zincblende gallium(III) arsenide (F-43m), +2.4% biaxial strain parallel to (001), zero out-of-plane strain | PBEsol | mean nearest-neighbor separation: 2.491 Å | shortest Ga–X distance (X in the first shell): 2.491 Å | first-shell Ga bond distance (max.): 2.491 Å
palladium ditelluride (P-3m1) | PBEsol | lowest zone-centre optic mode frequency (negative when imaginary): 81.13 cm^-1 | phonon resistivity ρph perpendicular to c at room temperature: 16.76 uOhm cm | ρc (phonon-limited, 300 K): 20.56 uOhm cm | total EPC strength λ: 0.534 | 300 K electron mean free path: 8.123 nm [measured: resistivity = 36.8 μΩ cm (CdI2-type trigonal, single crystal, in the basal plane, 300 K, four-probe resistivity), resistivity = 23 μΩ cm (single crystal, 295 K, electrical transport), electron–phonon coupling constant = 0.59 (polycrystal, by McMillan's formula, McMillan formula with mu* = 0.13)]